DFT results

formula & symmetry & functional & result & experiment \\
\hline
olivine-type sodium lutetium germanate & - & r2SCAN meta-GGA & ion-clamped dielectric constant 3.13; wavenumber of the lowest optical phonon at the Γ point 62 cm^-1; max. Gamma-point phonon frequency (incl. LO/TO splitting) 861 cm^-1 & - \\
trigonal La$_{3}$BiO$_{6}$ & P$\bar{3}$m1 & HSE06 hybrid DFT & ion-clamped dielectric constant 4.80; wavenumber of the lowest optical phonon at the Γ point 30 cm^-1; max. Gamma-point phonon frequency (incl. LO/TO splitting) 548 cm^-1 & - \\
trigonal YCuZnP$_{2}$ & P3m1 & r2SCAN meta-GGA & ion-clamped dielectric constant 15.60; wavenumber of the lowest optical phonon at the Γ point 86 cm^-1; max. Gamma-point phonon frequency (incl. LO/TO splitting) 350 cm^-1 & - \\
monoclinic Mg(SCN)$_{2}$ (magnesium thiocyanate) & C2/m & r2SCAN meta-GGA & ion-clamped dielectric constant 3.19 & - \\
triclinic Cu$_{2}$As$_{3}$P & P$\bar{1}$ & r2SCAN meta-GGA & ion-clamped dielectric constant 17.79; wavenumber of the lowest optical phonon at the Γ point 79 cm^-1; max. Gamma-point phonon frequency (incl. LO/TO splitting) 448 cm^-1 & - \\
triclinic La$_{13}$Sc$_{11}$O$_{36}$ & P$\bar{1}$ & r2SCAN meta-GGA & ion-clamped dielectric constant 4.61; wavenumber of the lowest optical phonon at the Γ point 58 cm^-1; max. Gamma-point phonon frequency (incl. LO/TO splitting) 665 cm^-1; mean polar phonon frequency 129 cm^-1 & - \\
tetragonal Ca$_{2}$TiO$_{4}$ & P4$_{2}$/ncm & r2SCAN meta-GGA & ion-clamped dielectric constant 4.56; wavenumber of the lowest optical phonon at the Γ point -36 cm^-1; max. Gamma-point phonon frequency (incl. LO/TO splitting) 832 cm^-1 & - \\
orthorhombic calcium zirconate & - & DFT (PBEsol) & ion-clamped dielectric constant 4.68; wavenumber of the lowest optical phonon at the Γ point 86 cm^-1; max. Gamma-point phonon frequency (incl. LO/TO splitting) 760 cm^-1; mean polar phonon frequency 129 cm^-1 & - \\
orthorhombic LiBF$_{4}$ (lithium tetrafluoroborate) & Pmn2$_{1}$ & r2SCAN meta-GGA & ion-clamped dielectric constant 1.87; minimum optical vibrational frequency 94 cm^-1; max. Gamma-point phonon frequency (incl. LO/TO splitting) 1221 cm^-1; frequency ω for in-phase motion of lithium and its periodic copies 312 cm^-1 & - \\
rhombohedral TlBiSe$_{2}$ (thallium bismuth selenide) & R$\bar{3}$m & r2SCAN meta-GGA & ion-clamped dielectric constant 15.71; wavenumber of the lowest optical phonon at the Γ point 40 cm^-1; max. Gamma-point phonon frequency (incl. LO/TO splitting) 159 cm^-1 & - \\
tetragonal PbI$_{2}$ (lead iodide) & P4$_{2}$/nmc & r2SCAN meta-GGA & ion-clamped dielectric constant 6.33 & PbI2 (2H, P-3m1): electronic permittivity = 5.9 (along c) \\
orthorhombic Na$_{4}$P$_{2}$O$_{7}$ & P2$_{1}$2$_{1}$2$_{1}$ & r2SCAN meta-GGA & ion-clamped dielectric constant 2.22; minimum optical vibrational frequency 41 cm^-1; max. Gamma-point phonon frequency (incl. LO/TO splitting) 1208 cm^-1; Pekar factor 1/ε$_{∞}$ − 1/ε_0 0.276 & - \\
monoclinic Bi$_{4}$HgSe$_{7}$ & C2/m & r2SCAN meta-GGA & ion-clamped dielectric constant 15.14 & - \\
cubic K$_{2}$TlSb & Fm$\bar{3}$m & HSE06 hybrid DFT & ion-clamped dielectric constant 20.04; wavenumber of the lowest optical phonon at the Γ point -30 cm^-1; max. Gamma-point phonon frequency (incl. LO/TO splitting) 129 cm^-1 & - \\
orthorhombic LaSBr (lanthanum sulfide bromide) & Pmn2$_{1}$ & DFT (PBE) & ion-clamped dielectric constant 5.22; wavenumber of the lowest optical phonon at the Γ point 40 cm^-1; max. Gamma-point phonon frequency (incl. LO/TO splitting) 294 cm^-1; mean polar phonon frequency 89 cm^-1 & - \\
α-lithium iodate & - & r2SCAN meta-GGA & ion-clamped dielectric constant 3.43; wavenumber of the lowest optical phonon at the Γ point 96 cm^-1; max. Gamma-point phonon frequency (incl. LO/TO splitting) 840 cm^-1; mean polar phonon frequency 314 cm^-1; ionic contribution to the static dielectric constant 4.2 & electronic permittivity = 3.06 (along c, measured optical dielectric tensor) \\
KTaOCl4 & C2/m & r2SCAN meta-GGA & ion-clamped dielectric constant 3.35; minimum optical vibrational frequency -96 cm^-1; max. Gamma-point phonon frequency (incl. LO/TO splitting) 722 cm^-1; highest principal index of refraction 1.94; largest principal component of the Born dynamical charge on tantalum 10.18 e & - \\
rhombohedral Ca$_{7}$Mg$_{5}$Te$_{4}$O$_{24}$ & R3 & r2SCAN meta-GGA & ion-clamped dielectric constant 3.42; wavenumber of the lowest optical phonon at the Γ point 55 cm^-1; max. Gamma-point phonon frequency (incl. LO/TO splitting) 783 cm^-1; mean polar phonon frequency 70 cm^-1 & - \\
GeSbSe2Br & R3m & r2SCAN meta-GGA & ion-clamped dielectric constant 12.99 & - \\
orthorhombic K$_{2}$PbO$_{3}$ (potassium plumbate) & Cmc2$_{1}$ & r2SCAN meta-GGA & ion-clamped dielectric constant 3.43; wavenumber of the lowest optical phonon at the Γ point 77 cm^-1; max. Gamma-point phonon frequency (incl. LO/TO splitting) 618 cm^-1; mean polar phonon frequency 178 cm^-1 & - \\
tetragonal BaTaO$_{2}$N (barium tantalum oxynitride) & P4mm & r2SCAN meta-GGA & ion-clamped dielectric constant 5.40; wavenumber of the lowest optical phonon at the Γ point 129 cm^-1; max. Gamma-point phonon frequency (incl. LO/TO splitting) 880 cm^-1; ω$_{min}$ of the polar optical modes 129 cm^-1; Δn(0) 2.37 & - \\
monoclinic HgSCN & C2/m & r2SCAN meta-GGA & ion-clamped dielectric constant 4.72 & - \\
BaBr2Cl4 & I422 & r2SCAN meta-GGA & ion-clamped dielectric constant 4.09; wavenumber of the lowest optical phonon at the Γ point 13 cm^-1; max. Gamma-point phonon frequency (incl. LO/TO splitting) 300 cm^-1 & - \\
monoclinic Cs$_{3}$BiBr$_{6}$ (cesium hexabromobismuthate(III)) & C2/c & r2SCAN meta-GGA & ion-clamped dielectric constant 3.28 & - \\